When Ba₂BiNbO₆ (space group #12) is calculated with r²SCAN, the ΔE_f is -2.69 eV/atom.
We ran r²SCAN on Ba₂ScC₄ (space group #139) and found that its average DOS within approximately ±0.2 eV of the Fermi level is 0.674 states/eV per atom.
When K₂SnO₃ (space group #62) is calculated with r²SCAN, the V/N is 17.4 Å³ per atom. Experiment gives K2SnO3 (Pnma) a volume of 17.66 Å³/atom (diffraction).
When Pt₃TeO₂Se₃ (space group #8) is calculated with r²SCAN+rVV10, the density ρ is 9.508 g/cm^3, the avg. NN distance r_NN is 2.293 Å, the unit-cell parameter a is 12.43 Å, the b-axis lattice constant is 3.576 Å, the c-axis lattice parameter is 7.801 Å and the conventional unit-cell parameter β is 98.46 deg.
When Cd₂(CN₂)F₂ (space group #12) is calculated with r²SCAN, the ΔE_f is -1.04 eV/atom.
When SrAg₄F₁₂ (space group #229) is calculated with r²SCAN, the net magnetization is 0.00 μB/atom.
When the (001) surface of Zr2Ni2InSb (space group I-42d) (ending in 2 Ni over Zr2InSb) is calculated with r²SCAN, the WF is 3.88 eV.
When Ca₂Au₇Ga₂ (space group #12) is calculated with r²SCAN, the abs(C_Q) for Ga is 41.2 MHz and the highest Ga NQR frequency is 20.6 MHz.
We ran r²SCAN on a random alloy of Al0.25Pd0.75F3 (space group R-3c) and found that its ΔH_mix is 27.8 meV/atom, its symmetric Margules parameter W is 0.592 eV per shared site, its spin magnetisation per atom is 0.19 μB/atom, its density ρ is 4.87 g/cm^3 and its V/V_Vegard − 1 is -0.8 %.
When Mg₄ZnSSe₄ (space group #160) is calculated with HSE06, the calculated E_g (direct) is 3.055 eV.
We ran PBEsol+DMFT on Nb3Ir (space group Pm-3n) and found that its largest long-lived d-shell local moment in the paramagnetic state is 0.038 μ_B, its maximum instantaneous local moment of a d shell is 1.718 μ_B and its quasiparticle mass renormalization is 1.089.
We ran r²SCAN on V₃W₂Si₃ (space group #72) (remark: metallic, and in good metals electrons carry most of the heat) and found that its bulk-to-shear modulus ratio is 1.71, its speed of sound (longitudinal) is 6.80 km s⁻¹, its transverse elastic wave velocity v_t is 3.90 km s⁻¹, its average speed of sound is 4.33 km s⁻¹, its θ_Debye is 543 K and its glass limit of κ_lat is 1.4 W/(m K).
When LaPd4Zn2Al (space group R-3m) is calculated with r²SCAN, the unscreened plasma energy of the conduction electrons is 5.04 eV, the minimum Drude plasma frequency over polarization directions is 4.42 eV, the ħω of the lowest plasmon is 11.51 eV, the localised surface plasmon Q factor (−ε_1/ε_2) for 633 nm light is 1.1, the solar absorptivity of the opaque material is 31 % and the daylight transmission at 10 nm thickness is 40 %.
We ran r²SCAN+rVV10 on MoS₂ monolayer/Y(0001) and found that its work of adhesion W_adh for rigid separation is 1.95 J m⁻², its interfacial separation d_int is 2.30 Å, its contact work function is 3.35 eV and its shift of the vacuum level caused by the 2D overlayer is 1.38 eV.
We ran r²SCAN on the Pd₅Ag₄ (100) surface (space group #139) (slab thickness = 16.8 Å) and found that its average DOS within approximately ±0.2 eV of the Fermi level is 0.573 states/eV per atom.
When MgPd₂Si (space group #63) is calculated with r²SCAN, the n(Pd 4d) per atom summed over filled states is 9.4, the E_F-referenced center of mass of the occupied Pd 4d partial DOS is -3.90 eV, the n(Si 3p) per atom summed over filled states is 3.0 and the E_F-referenced center of mass of the occupied Si 3p partial DOS is -4.36 eV.